Compound & Space group & measured & Functional & Result \\
\hline
Cd$_{2}$O$_{3}$H$_{2}$ & P$\bar{3}$m1 & - & HSE & calculated direct band gap 2.20 eV \\
CaI$_{2}$·H$_{2}$O & Imm2 & - & HSE & calculated direct band gap 4.28 eV \\
As$_{2}$O$_{3}$ & Fdd2 & As2O3 (monoclinic, P21/c): band gap 4.0 eV & HSE & calculated direct band gap 5.13 eV \\
potassium palladium sulfide K$_{2}$Pd$_{3}$S$_{4}$ & Fmmm & - & HSE & calculated direct band gap 2.26 eV; ρ 4.03 g cm⁻³ \\
ScTeCl & Pmmn & - & HSE & calculated direct band gap 1.39 eV \\
hexagonal GaTe & - & GaTe (P63/mmc): smallest direct gap 1.45 eV (film, optical transmission) & HSE & calculated direct band gap 1.50 eV \\
γ-AgI & - & band gap 2.82 eV (sphalerite, 300 K, direct) & LDA & calculated direct band gap 1.06 eV \\
sodium technetium oxide NaTcO$_{4}$ & Fd$\bar{3}$m & - & r²SCAN & calculated direct band gap 3.87 eV \\
Li10Sc3TeBr17 & P1 & - & r²SCAN & calculated direct band gap 2.62 eV \\
PbCsSF & Pmn2$_{1}$ & - & HSE & calculated direct band gap 2.30 eV \\
GeS & P$\bar{3}$m1 & GeS (Pnma): smallest direct gap 1.59 eV (single crystal, 295 K, photoreflectance) & HSE & calculated direct band gap 2.89 eV \\
HgCd(SCN)4 & I-4 & band gap 3.27 eV & HSE & calculated direct band gap 3.73 eV \\
calcium thorium oxide Ca$_{2}$ThO$_{4}$ & Cmcm & - & HSE & calculated direct band gap 4.93 eV \\
sodium tungsten fluoride NaWF$_{7}$ & R3m & - & GGA-PBE & calculated direct band gap 4.29 eV \\
cesium manganese iron telluride CsMnFeTe$_{3}$ & C222$_{1}$ & - & HSE & calculated direct band gap 1.41 eV \\
Rb$_{2}$SeF$_{6}$ & Fm$\bar{3}$m & - & HSE & calculated direct band gap 5.75 eV \\
potassium hafnium chloride K$_{2}$HfCl$_{6}$ & P2$_{1}$/c & - & HSE & calculated direct band gap 5.67 eV \\
KAsH2 & P21/m & - & r²SCAN & calculated direct band gap 2.36 eV \\
orthorhombic ZnSiN2 & Pna21 & - & HSE & calculated direct band gap 5.17 eV \\
HfCu$_{2}$Cl$_{4}$F$_{2}$ & Fmmm & - & HSE & calculated direct band gap 2.10 eV \\
Co$_{3}$SbO$_{6}$ & R3 & - & r2SCAN+U & calculated direct band gap 2.57 eV \\
gallium chromium iridium oxide GaCrIrO$_{6}$ & P4$_{2}$nm & - & r²SCAN & calculated direct band gap 0.23 eV \\
Lu$_{2}$CN$_{2}$Cl$_{4}$ & C2/m & - & HSE & calculated direct band gap 4.31 eV \\
Ag$_{3}$SBr & Pm$\bar{3}$m & - & r2SCAN+rVV10 & calculated direct band gap 2.07 eV \\